- YBaKSi2O7 [P2_1/c], substitutional Zr impurity at the Y site (Zr_Y): r²SCAN with HSE06 band edges FWHM at 300 K of the luminescence from hole capture by a centre of charge 0 0.78 eV
- Li4IClBr2 [I-4]: TASK (remark: doubtful) hole conductivity effective mass (directional harmonic mean) 2.143 m_e
- Ga2Cu2YLa2 [R-3m]: r²SCAN resistivity × MFP, worst axis 19.6 ×10⁻¹⁶ Ω m²
- defect stannite In2HgTe4: PBEsol volume 34.2 Å3/atom [experimental value: In2HgTe4 (I-4): volume 33.81 Å³/atom (diffraction)]
- CdIn4S3 [P2/c]: PET-OMAD-S (machine-learned potential) volume 22.9 Å3/atom
- CdMg5O6 [C2/m], O vacancy (V_O), Wyckoff site 8j, x = 0.24, y = 0.18, z = 0.24, optimal growth conditions for forming the defect: r²SCAN with HSE06 band edges (remark: further charges may be stable) formation energy for E_F in the middle of the band gap 2.76 eV
- Mg4TeSe3 [Pm-3m], -1% (111) biaxial strain: PBEsol+D3(BJ)-ATM lowest ω_opt(Γ) (< 0 if imaginary) 49.05 cm^-1
- MoRhPd [I4mm]: r²SCAN zz component of the Mo electric-field-gradient tensor in its principal axis system -0.31 ×10²¹ V/m², EFG asymmetry parameter η at the Mo site 0.00, abs(C_Q) for Mo 0.163 MHz, highest pure quadrupole resonance frequency of molybdenum 0.049 MHz, zz component of the Rh electric-field-gradient tensor in its principal axis system 4.04 ×10²¹ V/m², EFG asymmetry parameter η at the Rh site 0.00
- MgCuLi2F6 [P1]: r²SCAN shifted to the HSE06 gap static refractive index n(0) 1.41, optical dielectric constant 1.98, refractive index at a wavelength of 589 nm 1.41, long-wavelength birefringence 0.036, double refraction for 589 nm light 0.038, ν_d 100
- Y8Si3SeS4 [R-3m]: r²SCAN resistivity × MFP, worst axis 27.7 ×10⁻¹⁶ Ω m²
- Ta2Li8O9 [P-1]: r²SCAN electron effective mass m_n* (density of states) 2.4 m_e, 300 K effective density of conduction-band states N_C 9.6e+19 cm⁻³, E_CB2 − E_CB1 0.04 eV, effective mass of holes 10 m_e, hole density-of-states effective mass 15 m_e, effective density of states in the valence band at 300 K 1.4e+21 cm⁻³
- Ta2Nb3Mo2 [C2/m]: r²SCAN 400–700 nm absorption cross section per volume of a sphere in water in the small-particle limit 11 μm²/μm³, 700–1350 nm absorption cross section per volume of a sphere in water in the small-particle limit 4.2 μm²/μm³
- KBaZrTaO6 [P4/nmm]: r²SCAN volume 13.8 Å3/atom
- C14 Be2Mo: PBEsol ΔH_f -0.31 eV/atom
- Co3Fe6SiGe2 [C2/m]: LDA (remark: doubtful: it includes the strain energy of another functional's geometry) ΔH_f -0.13 eV/atom
- GeSb6Te10 [R-3m]: r²SCAN+rVV10 bulk modulus K 33 GPa
- C10H7N3 [P-1]: HSE06 theoretical bandgap energy 3.47 eV
- Ga2TeS2 [I4_1md], bands: hse06, direction: fastest, kelvin: 300, field: 100, length: 50, height: 0.5: ensemble Monte Carlo (on r²SCAN's valleys corrected by HSE06, with an input set by hand) (remark: with an input chosen by hand) maximum electron drift velocity 0.833 10⁷ cm/s, field required for 90% of maximum electron velocity 130 kV/cm, drop in electron drift velocity from its peak to its value at twice the peak field 16 %, drift velocity of electrons in an electric field of 100 kV/cm 0.63 10⁷ cm/s, average electron energy at 100 kV/cm 0.070 eV, mean electron velocity over the first 50 nm of travel (E = 100 kV/cm) 0.60 10⁷ cm/s
- Bi3AsS6 [P21/m], (10-1) surface, ending in S over Bi, from the bulk band edges: HSE06 E_vac − E_CBM 4.84 eV
- (130)-oriented NbBiBa2O6 surface [Cmc2_1]: r²SCAN surface ionization potential 4.56 eV
- TiAl4O8 [C2/m]: r²SCAN ΔH_f -3.29 eV/atom
- Ag4Mg4Sr3 [Immm]: r²SCAN ΔH_f -0.22 eV/atom
- Zr3Ag2 [I4/mmm]: r²SCAN elastic constant C11 147 GPa, elastic constant C12 83.7 GPa, elastic constant C13 91.3 GPa, elastic constant C33 128 GPa, elastic constant C44 70.9 GPa, elastic constant C66 54.9 GPa
- Cd6ZnSe7 [R3m]: PBEsol (remark: without LO-TO splitting) highest optical phonon frequency at Γ 222 cm^-1